compound & symmetry & system & theory & remark & result & experiment \\
\hline
MgHg2ZnS4 & R3m & - & r²SCAN+D3(BJ)-ATM & - & energy of formation -0.79 eV/atom & - \\
BaRhAsO$_{6}$ & P312 & T = 300 K & DFT-r2SCAN & - & lattice thermal conductivity (a) 8.2 W/(m K); lattice thermal conductivity (b) 8.2 W/(m K); lattice thermal conductivity (c) 3.9 W/(m K) & - \\
PbFe$_{2}$I$_{8}$ & C2/m & - & r²SCAN+U+rVV10 & - & energy above hull 80 meV/atom; density 4.83 g/cm³; formation energy with spin-orbit coupling -0.327 eV/atom & - \\
amorphous Al85Y15 oxide & - & - & r²SCAN+rVV10 & a learned potential made the glass & harmonic heat capacity (500 K) 0.872 J/(g K); harmonic heat capacity (600 K) 0.915 J/(g K) & - \\
KHoP$_{4}$O$_{12}$ & C2/c & T = 600 K & DFT-r2SCAN & - & cubic forces at classical thermal displacements percent of harmonic 18; four phonon percent of heat carrying phonons scattering 28; tunnelling percent of conductivity 57 & - \\
ScPt2Si2 & C2/m & - & DFT-PBEsol & - & volume 16.3 Å³/atom & - \\
EuNi$_{4}$B & P6/mmm & - & DFT-r2SCAN & - & electrons per atom (filled shells, Eu 5d) 2.2; band centre from the Fermi level (filled shells, Eu 5d) -3.04 eV; electrons per atom (filled shells, Eu 4f) 6.7; band centre from the Fermi level (filled shells, Eu 4f) -0.40 eV; electrons per atom (filled shells, Ni 3d) 8.8; band centre from the Fermi level (filled shells, Ni 3d) -1.93 eV & - \\
B1 YP & - & - & DFT-r2SCAN & - & energy of formation -1.87 eV/atom & formation enthalpy -73.7 kcal/mol, or -1.6 eV/atom (NaCl type) \\
YScMgZn & P4mm & - & DFT-r2SCAN & - & energy above hull 34 meV/atom; cohesive energy 3.06 eV/atom; density 4.04 g/cm³ & - \\
IrPd$_{2}$Al$_{2}$ & Cmmm & - & DFT-r2SCAN & - & quadrupole coupling size (Al) 0.278 MHz; highest NQR line (Al) 0.080 MHz & - \\
alpha-Al2O3 & R-3c & C on Al's site next to Ge on Al's site & DFT-HSE06 & C_Al–Ge_Al(-2) has rearranged away from the named sites; the host may rearrange around C_Al–Ge_Al(-2) & transition level above valence band (0/-2) 5.29 eV; transition level below conduction band (0/-2) 2.82 eV & - \\
Ti$_{4}$IrPd$_{3}$ & P4/mmm & - & DFT-r2SCAN & - & shear modulus 69.1 GPa; Young's modulus 184 GPa; Poisson ratio 0.33; density 9.51 g/cm³; hydrostatic bulk modulus 180 GPa; universal anisotropy index 0.60 & - \\
Ag$_{3}$NbO$_{4}$ & Pmn2$_{1}$ & - & DFT-HSE06 & - & computed band gap 2.50 eV & - \\
B2 BaSe & - & - & r²SCAN and r²SCAN+rVV10 & - & static permittivity 23.8 & BaSe (Fm-3m): static permittivity 10.7 \\
Zr$_{2}$RhAu$_{3}$ & P4mm & - & DFT-r2SCAN & - & reflectance (450 nm) 53 %; reflectance (550 nm) 47 %; reflectance (633 nm) 48 %; reflectance (650 nm) 48 % & - \\
YScIn2N4 & R3m & +1% biaxial strain in the (0001) plane & DFT-PBEsol & - & mean electron mass 0.37 m_e & - \\